DFT results

[GGA-PBEsol] rhombohedral KMg2Cd2As3 (space group R-3m): magnetic moment per atom = 0.00 μ_B/atom
[HSE] orthorhombic KRe3O2N4 (space group Amm2): calculated Eg^dir = 1.11 eV
[r²SCAN] trigonal BeZrN2 (space group P3m1): electron effective mass m* = 0.78 m0
[PW91] Ca3PbTe4 (space group Pm-3m): hole effective mass mh* harmonically averaged over directions = 0.140 m0
[r²SCAN] tetragonal Ga2GeSe (space group P-4m2): crystallographic density Dx = 5.08 g/cc, cohesion energy = 3.36 eV atom⁻¹
[r²SCAN] Mn3As2 (space group F-43m): maximum local magnetic moment = 4.16 μ_B, magnetization = 0.00 T, energy advantage of parallel spin alignment over the best alternative arrangement = -288 meV per magnetic atom; vs lab value: Mn3As2 (C2/m): ordered moment = 4.48 μB (for Mn, give or take 0.13, the largest of four Mn sites, at 3 K, by neutron diffraction, on a powder), saturation moment per atom = 0.1938 μB (magnetometry)
[AIREBO (force field)] rhombohedral graphite (carbon) (space group R-3m), 2D sheet, layer count 2 (remark: doubtful: it includes the strain energy of another functional's geometry): energy of cleavage = 0.31 J/m^2
[PET-OMAD-S (machine-learned potential)] rhombohedral TaV2B6 (space group R-3m): bulk modulus B0 = 262 GPa
[GGA-PBEsol] BN (space group F-43m), at 2 GPa: calculated band-gap energy = 4.30 eV; vs lab value: BN (zincblende, F-43m) at ambient pressure: band gap = 6.4 eV (300 K, indirect)
[PET-OMat-S (machine-learned potential)] HfTi2C2N (space group P-3m1): lowest Γ-point phonon frequency excluding acoustic modes (imaginary reported as negative) = 157.5 cm-1
[r²SCAN] cubic RbReO3 (space group Pm-3m): crystallographic density Dx = 8.70 g/cc, signed distance to the hull of all other phases (positive above) = 139 meV atom⁻¹, cohesion energy = 5.14 eV atom⁻¹, electronic density of states at the Fermi level N(EF) = 0.36 per eV per atom
[GGA-PBEsol] AgGaSn (space group R3m) (remark: without LO-TO splitting): top zone-centre optical mode = 163 cm-1
[PBE+D3(BJ)] VWN2Se2 (space group P4/mmm), +3% biaxial strain in the (001) plane, other dimensions held: magnetic moment per atom = 0.23 μ_B/atom
[r²SCAN] tetragonal ZrTi2Ga4 (space group I4/mmm): calculated band-gap energy = 0.00 eV
[PBE force theorem, mean field] monoclinic CrVBr4 (space group C2/c), transition: Néel: mean-field Néel temperature from the magnetic force theorem = 200 K
[r²SCAN] hexagonal sodium phosphide: crystallographic density Dx = 1.80 g/cc, signed distance to the hull of all other phases (positive above) = -174 meV atom⁻¹, cohesion energy = 2.12 eV atom⁻¹; vs lab value: density = 1.74 g/cm³ (Na3As type, 298 K)
[PET-OMat-S+D3(BJ) (machine-learned potential)] GaAlAs2 (space group P3m1), at 4 GPa: cell volume per atom = 21.7 Å³/atom
[r2SCAN+rVV10] rhombohedral Rb4CdBr6 (space group R-3c): magnetic moment per atom = 0.00 μ_B/atom
[GGA-PBEsol] monoclinic AlB3N4 (space group Cm): average distance from Al to its 4 nearest neighbors = 1.784 angstrom, average distance from B to its 4 nearest neighbors = 1.619 angstrom
[PBEsol+U+V (U and V by linear response)] monoclinic NaZr2VF11 (space group C2/m), element: V: maximum local magnetic moment (PBEsol+U+V) = 2.26 μ_B
[r²SCAN] tetragonal Rh3Ga2Ge5 (space group I4/mmm): magnetic moment per atom = 0.00 μ_B/atom
[r²SCAN] antifluorite Rb2Se (space group Fm-3m), +2.4% biaxial strain in the (001) plane, other dimensions held: avg. NN distance rNN = 3.543 angstrom, shortest Rb nearest-neighbour distance = 3.543 angstrom, first-shell Rb bond distance (max.) = 3.543 angstrom
[a constant relaxation time in r2SCAN with spin-orbit coupling] monoclinic Sr3LaP3 (space group Cc), temperature: 300, doping: 20: n-type Seebeck coefficient S (CRTA, n = 10²⁰ cm⁻³, T = 300 K) = -308 μV K⁻¹, thermopower at 300 K for hole doping of 10²⁰ cm⁻³ within the constant scattering time approximation = 123 μV K⁻¹
[r²SCAN] PtZnSi (space group Pnma): crystallographic density Dx = 10.76 g/cc, cohesion energy = 4.43 eV atom⁻¹, electronic density of states at the Fermi level N(EF) = 0.209 per eV per atom